Simulation summary

r2SCAN with HSE06 band edges gives Er$_\text{Tb}$ in tetragonal TbPO$_{4}$ (in the growth that favours it most) (remark: further charges may be stable) a defect formation energy at the valence band maximum (q = 0) of 0.08 eV.

r2SCAN+rVV10 gives GaMnSe$_{3}$ (space group Cmc2$_{1}$) (at 300 K) a median speed of the phonons responsible for heat conduction along the hardest heat-flow direction of 1.1 km s⁻¹ and a median relaxation time of heat-carrying phonons along the lowest-κ direction of 35 ps.

r2SCAN meta-GGA predicts that MgSi$_{16}$O$_{32}$ (space group P2/m) has a m$_{e}$* along b of 0.96 mₑ, an electron effective mass along a direction 4° from [10$\bar{1}$] of 1.4 mₑ and an electron effective mass along a direction 3° from [101] of 2.3 mₑ.

r2SCAN shifted to the HSE06 gap gives K2Na2IrO4 (space group P21/c) a refractive index at 9° from [001] at a wavelength of 589 nm of 1.91, a n (E ∥ b, λ = 589 nm) of 2.03 and a refractive index at 589 nm nearly normal to the bc plane of 2.12.

r2SCAN meta-GGA predicts that Pt$_{3}$CaO$_{4}$ (space group Pm$\bar{3}$n) has a DOS(E$_{F}$) (with SOC) of 0.13 per eV per atom and an E$_{coh}$ with spin-orbit coupling of 4.84 eV per atom.

r2SCAN meta-GGA predicts that Pd$_{2}$RhCoLa$_{8}$ (space group P2/m) has a Rh 4d electron count per atom (filled states) of 8.3, a band center ε_4d − E$_{F}$ of occupied Rh states of -2.89 eV, a Pd 4d electron count per atom (filled states) of 9.1 and a band center ε_4d − E$_{F}$ of occupied Pd states of -3.75 eV.

HSE06 + spin-orbit coupling gives the interface of Zn$_{0.625}$Mg$_{0.375}$S$_{0.1875}$Te$_{0.8125}$ with CdSe, pseudomorphic on GaSb(001) a conduction band offset ΔE$_{c}$ (positive if lower in the first layer) of -1.117 eV, a valence band offset ΔE$_{v}$ (positive if lower in the second layer) of 0.406 eV, a computed band gap of the first layer of 2.099 eV and a computed band gap of the second layer of 1.388 eV.

r2SCAN meta-GGA gives Ru$_{2}$NpSi$_{2}$ (space group I4/mmm) a largest local spin moment inside an integration sphere of 3.62 μB. Experimentally, it has an ordered moment of 1.5 μB (for Np).

DFT (PBEsol) predicts that V$_{5}$B$_{2}$As (space group I4/mcm) has a D$_{calc}$ of 6.61 g/cm^3, a decomposition energy (negative if stable) of -44 meV/atom and an electronic DOS g(E$_{F}$) of 0.35 per eV per atom.

HSE06 hybrid DFT predicts that LiAmF4 (space group I41/a) has a computed E$_{g}$^dir of 3.90 eV.

r2SCAN+rVV10 predicts that MgAs$_{4}$(100) grown on Ga$_{2}$AsP(112) [zincblende (110)] has an interface separation energy of 0.80 J m⁻², a shortest nearest-neighbor distance across the interface of 2.41 Å and an interface dipole (ID) of -0.18 eV.

r2SCAN meta-GGA gives InNi$_{2}$Ca$_{2}$ (space group Immm) a Ca-3d N(E$_{F}$) per eV per Ca atom of 0.35, a Ni-3d N(E$_{F}$) per eV per Ni atom of 0.64, an In-5s N(E$_{F}$) per eV per In atom of 0.043 and an In-5p N(E$_{F}$) per eV per In atom of 1.01.

r2SCAN+rVV10 gives F-43m CdS(110) on Pnma Sr3SiO(100) an interface separation energy of 1.49 J m⁻², a shortest nearest-neighbor distance across the interface of 2.49 Å and an interface dipole (ID) of 2.91 eV.

r2SCAN meta-GGA predicts that AlAgLa$_{6}$ (space group I4/mmm) has a La 5d electron count per atom (filled states) of 2.3, a band center ε_5d − E$_{F}$ of occupied La states of -1.09 eV, a La 4f electron count per atom (filled states) of 0.1, a band center ε_4f − E$_{F}$ of occupied La states of -0.76 eV, an Ag 4d electron count per atom (filled states) of 9.7 and a band center ε_4d − E$_{F}$ of occupied Ag states of -4.84 eV.

DFT-LDA predicts that V$_{4}$Ta$_{2}$TiZrGe$_{4}$ (space group Pmm2) (1 + 1 superlattice) (remark: doubtful: it includes the strain energy of another functional's geometry) has a heat of formation of -0.54 eV per atom.

r2SCAN meta-GGA gives Pt$_{8}$PrP$_{2}$ (space group C2/m) a D$_{calc}$ of 16.18 g/cm^3, a decomposition energy (negative if stable) of -9 meV/atom and an electronic DOS g(E$_{F}$) of 0.39 per eV per atom.